DFT results

DFT-r2SCAN run on CInTi4 in No. 63 finished: formation energy = -0.5 eV per atom
SCAN run on MgRhSc2 in No. 123 finished: formation energy = -0.6 eV per atom
DFT-r2SCAN run on Cu7Ag in Fm-3m finished: formation energy = 0.1 eV per atom
r2SCAN+rVV10 run on Hf2S6Te in No. 12 finished: formation energy = -1.2 eV per atom
r2SCAN+rVV10 run on GaAlTeO6 in P42nm finished: formation energy = -2.1 eV per atom
DFT-r2SCAN run on NiCu2 in Pnma finished: formation energy = 0.0 eV per atom
r2SCAN+D3 run on PbB4O7 in Pmn21 finished: formation energy = -2.5 eV per atom [experiment: formation enthalpy = -2858 kJ/mol (298 K)]
MACE-MPA-0+D3(BJ) (machine-learned potential) run on La2S3 in Pnma finished: formation energy = -2.4 eV per atom [experiment: formation enthalpy = -1184 kJ/mol]
DFT-r2SCAN run on Na2LiNb3O6 in Cm finished: formation energy = -2.5 eV per atom
MACE-MPA-0 (machine-learned potential) run on Ge2MnTe4 in No. 12 finished: formation energy = -0.1 eV per atom
PET-OMAD-S (machine-learned potential) run on GaKSe2 in No. 122 finished: formation energy = -0.9 eV per atom
DFT (LDA) run on Sn2H3Br in Cmcm finished: formation energy = -0.2 eV per atom
rVV10 run on Pt3SeTe5 in No. 146 finished: formation energy = -0.3 eV per atom
DFT-HSE06 run on Na2SeI4 in I4/mmm finished: formation energy = -0.8 eV per atom
PET-OMat-S (machine-learned potential) run on CoCuFeNi in No. 31, 2 + 2 superlattice finished: formation energy = 0.1 eV per atom
BLYP run on tolbachite (Cl2Cu) (remark: it relaxed far from the starting structure) finished: formation energy = -0.6 eV per atom [experiment: formation enthalpy = -220.1 kJ/mol (298 K)]
DFT-PBEsol run on hexagonal perovskite Ba5Nb4O15 finished: formation energy = -3.0 eV per atom
PET-OMat-S (machine-learned potential) run on AlRuSc2 in No. 225 finished: formation energy = -0.5 eV per atom
r2SCAN+U run on Ca3Mn2O7 in No. 36 finished: formation energy = -2.7 eV per atom
DFT-r2SCAN run on Mo3Nb2V in No. 123 finished: formation energy = -0.1 eV per atom
DFT-r2SCAN run on Sn2Se3 in R-3m (remark: doubtful: it includes the strain energy of another functional's geometry) finished: formation energy = -0.4 eV per atom
PET-OMat (a learned potential that was trained on PBE), at its own relaxed structure and not DFT's run on S3Th2 in No. 62 finished: formation energy = -2.0 eV per atom [experiment: formation enthalpy = -262 kcal/mol (298 K)]
r2SCAN+SOC run on ordered Mg0.4Cd0.6S0.4Se0.6 in No. 8 (remark: doubtful: it includes the strain energy of another functional's geometry) finished: formation energy = -1.1 eV per atom
r2SCAN+rVV10 run on PdSn4Se3 in Pm finished: formation energy = -0.4 eV per atom
PET-OMat-S (machine-learned potential) run on CaCuNiP2 in I-4m2 finished: formation energy = -0.7 eV per atom
r2SCAN+rVV10 run on Li2YInBr6 in R3 finished: formation energy = -1.7 eV per atom
PBEsol+D3(BJ) run on AuCuIn2Se2Te2 in C2 (remark: doubtful: it includes the strain energy of another functional's geometry) finished: formation energy = -0.1 eV per atom
PET-OMat-S (machine-learned potential) run on HgPb4S3Se2 in No. 139 finished: formation energy = -0.4 eV per atom
MACE-MPA-0 (machine-learned potential) run on CuLaOTe in No. 129 finished: formation energy = -2.0 eV per atom
DFT-PBEsol run on NaCaLuF6 in P3 finished: formation energy = -3.8 eV per atom
r2SCAN+U+rVV10 run on Cl4F2K2V in No. 12 finished: formation energy = -2.2 eV per atom
r2SCAN+rVV10 run on N3O9Tb in No. 14 finished: formation energy = -1.1 eV per atom